Computed values

## CuAl2-type AgIn₂, uniaxially strained by -0.75% along [001]
HSE06 hybrid DFT results
density of states within about 0.2 eV of the Fermi energy: 0.317 states/eV per atom

## GeIn₂Se (I4̄2d), evaluated at temperature T = 600 K
r2SCAN+rVV10 results
lattice thermal conductivity (k_L): 2.8 W/(m·K)
κ_lat without phonon-isotope scattering: 2.8 W/(m·K)
κ_ph with boundary scattering for 100 nm grains: 1.7 W/(m·K)
lattice thermal diffusivity: 2.0 mm²/s
volumetric heat capacity at constant volume: 1.40 MJ/(m³ K)
heat-capacity-weighted anharmonic linewidth-to-frequency ratio in percent: 3.9

## Sr3CdBr6Cl2 (C2/m)
r2SCAN+rVV10 results
calculated lowest direct bandgap: 3.72 eV

## indium gallium zinc oxide (P2/m), Si-Zn pair (Si_Ga–Zn_Ga), modeled as an ordered alloy
PBE0 results
binding energy (Si_Ga• + Zn_Ga× -> (Si_Ga-Zn_Ga)•, isolated defects minus complex): 0.25 eV
binding energy (Si_Ga• + Zn_Ga′ -> (Si_Ga-Zn_Ga)×, isolated defects minus complex): 0.57 eV

## intermetallic ScAgAu₂Al₂ (P3̄m1)
r2SCAN meta-GGA results
width of the hyperbolic frequency range: 0.00 eV
interband ε_2 averaged over 800–2500 nm: 39

## TaMo2 (Cmcm)
r2SCAN meta-GGA results
elastic tensor component C44: 148 GPa
elastic tensor component C55: 95.6 GPa
elastic tensor component C66: 92.4 GPa

## HKO₂Si (Cmcm), lattice fixed to that of KCO₂H
G0W0+BSE results
E_b (lowest direct exciton): 1.008 eV
E_opt (first bright exciton): 3.241 eV
BSE refractive index at 589 nm: 1.742

## chalcopyrite zinc tin diphosphide, substitutional Mn on the Sn site
r2SCAN with HSE06 band edges results
transition level ε(+/0) measured from the VBM: 0.03 eV
transition level ε(+/0) measured down from the CBM: 1.64 eV
transition level ε(0/-) measured from the VBM: 0.45 eV
transition level ε(0/-) measured down from the CBM: 1.22 eV
transition level ε(-/2-) measured from the VBM: 0.91 eV
transition level ε(-/2-) measured down from the CBM: 0.77 eV

## grattarolaite (Fe₃O₇P) (R3m), inner-shell 2p electrons of Fe atoms, reference: LaFePO, in space group 129
r2SCAN meta-GGA results
core-level shift excluding final-state screening: 1.02 eV

## yttrium zinc oxide Y₄Zn₂O (C2/m)
r2SCAN meta-GGA results
remark: the magnetic order is undecided
magnetization M: 0.3 μB per atom

## InGa3BP5 (R3m)
r2SCAN meta-GGA results
E_f: -0.3 eV per atom

## hafnium germanide HfGe (Cmcm)
r2SCAN meta-GGA results
worst-axis ρ_0λ: 27.0 ×10⁻¹⁶ Ω m²

## CaLaMg2In2 (P-3m1)
r2SCAN meta-GGA results
remark: metallic, and in good metals electrons carry most of the heat
bulk-to-shear modulus ratio: 1.30
longitudinal wave velocity: 4.20 km s⁻¹
sound velocity v_T (shear mode): 2.59 km s⁻¹
mean sound speed: 2.86 km s⁻¹
θ_Debye: 281 K
amorphous limit of the lattice thermal conductivity: 0.57 W/(m·K)

## C2H5ClZn (Pbca)
r2SCAN+rVV10 results
first-order pressure coefficient of the electronic gap: 40.5 meV/GPa
calculated dE_g/d ln V: -0.51 eV
calculated rate of change of the minimum vertical gap with the natural logarithm of volume: -1.35 eV
bulk modulus B: 12.5 GPa

## β-iron monoboride (Pnma)
r2SCAN meta-GGA results
E_f: -0.2 eV per atom
experiment: formation enthalpy -71.2 kJ/mol (powder, 298 K)

## CrF3 (P4/mbm)
r2SCAN+U results
valence-band hole effective mass within the ab plane: 7.4 m_0
m*_h,∥c: 3.5 m_0